1. Tm2GeTe4 [P1]: r²SCAN+rVV10 (remark: 4f levels left out) calculated Eg (direct) 0.70 eV
2. BaSrAlNbO6 [F-43m]: DFT-HSE06 calculated Eg (direct) 4.49 eV, bandgap calculated with spin–orbit coupling (SOC) 4.46 eV
3. CaYCuSe3 [P21/m]: DFT-r2SCAN calculated Eg (direct) 0.83 eV
4. TaHS2 [R3m]: DFT-HSE06 calculated Eg (direct) 2.91 eV, bandgap calculated with spin–orbit coupling (SOC) 2.66 eV, calculated minimum vertical band gap in the presence of SOC 2.88 eV
5. tetragonal barium peroxide [I4/mmm]: DFT-r2SCAN calculated Eg (direct) 2.69 eV
6. Ca6SeS5 [C2/m]: DFT-HSE06 calculated Eg (direct) 3.95 eV, bandgap calculated with spin–orbit coupling (SOC) 3.25 eV
7. SrCd2Sb2 [P-3m1]: r²SCAN0 calculated Eg (direct) 1.43 eV
8. K2SrMgSb2 [Pmc21]: r²SCAN+rVV10 calculated Eg (direct) 1.16 eV, bandgap calculated with spin–orbit coupling (SOC) 1.03 eV
9. lithium hexahydroxoplatinate(IV) [P-3]: DFT-HSE06 calculated Eg (direct) 4.56 eV, bandgap calculated with spin–orbit coupling (SOC) 4.52 eV, calculated minimum vertical band gap in the presence of SOC 4.56 eV
10. Li2B2Se5 [C2/c]: DFT-HSE06 calculated Eg (direct) 2.71 eV, bandgap calculated with spin–orbit coupling (SOC) 2.48 eV
11. NpTa4O12 [I4/mmm]: DFT-HSE06 calculated Eg (direct) 3.58 eV
12. ilmenite-type nickel titanium oxide: optB88-vdW calculated Eg (direct) 1.25 eV
13. YScV2O8 [I-4m2]: DFT-HSE06 calculated Eg (direct) 4.31 eV, bandgap calculated with spin–orbit coupling (SOC) 4.30 eV
14. perovskite calcium hafnate: DFT-HSE06 calculated Eg (direct) 6.15 eV, bandgap calculated with spin–orbit coupling (SOC) 6.09 eV, calculated density 6.96 g cm⁻³, decomposition energy (negative if stable) -34 meV/atom
15. distrontium germanide [Fm-3m]: DFT-HSE06 calculated Eg (direct) 0.76 eV
16. BaZn2(SeO3)2Cl2 [R-3m]: DFT-HSE06 calculated Eg (direct) 5.81 eV, bandgap calculated with spin–orbit coupling (SOC) 5.69 eV
17. MgV8(PO4)12 [P1]: r²SCAN+U calculated Eg (direct) 0.77 eV
18. AgZnCrF6 [P-31c]: r²SCAN+U calculated Eg (direct) 3.04 eV
19. Cr3TeBr7 [P3m1]: DFT-HSE06 calculated Eg (direct) 2.40 eV, bandgap calculated with spin–orbit coupling (SOC) 2.15 eV
20. RbHg2Se2I [Cmcm]: r²SCAN+rVV10 calculated Eg (direct) 2.57 eV, bandgap calculated with spin–orbit coupling (SOC) 2.34 eV
21. HoBiBr6 [C2]: DFT-HSE06 (remark: 4f levels left out) calculated Eg (direct) 4.43 eV
22. K2GeTe3O12 [R-3m]: DFT-HSE06 calculated Eg (direct) 2.94 eV
23. BeGeN2 [Pna21]: DFT-HSE06 calculated Eg (direct) 4.97 eV, bandgap calculated with spin–orbit coupling (SOC) 4.96 eV [experiment: BeGeN2 (Pmc21): band gap 4.9 eV (powder, diffuse reflectance)]
24. Na6CaO4 [P63mc]: DFT-HSE06 calculated Eg (direct) 3.64 eV, bandgap calculated with spin–orbit coupling (SOC) 3.61 eV